We ran DFT (r2SCAN) on monoclinic Ta11RuSi24 in C2 and found that its volume is 14.2 Å^3/atom.
We ran DFT (r2SCAN) on tetragonal AmSi2 in I4_1/amd and found that its volume is 19.4 Å^3/atom.
As measured, UO2 (Fm-3m) has a volume of 13.63 Å³/atom (diffraction). When fluorite UO2 is calculated with r2SCAN+U, the volume is 13.8 Å^3/atom.
When cubic Ba12Zn6Al in Im-3 is calculated with DFT (r2SCAN), the volume is 42.4 Å^3/atom.
We ran LDA+SOC on rhombohedral COS in R3m and found that its volume is 17.8 Å^3/atom.
When Ba2Zn(PO4)2 in C2/m is calculated with DFT (r2SCAN), the volume is 16.2 Å^3/atom.
We ran DFT (r2SCAN) on orthorhombic Sr2CdSb2 in Cmc2_1 and found that its volume is 34.1 Å^3/atom.
We ran EAM (force field) on Fe5PtPdNi in Amm2 and found that its volume is 12.2 Å^3/atom.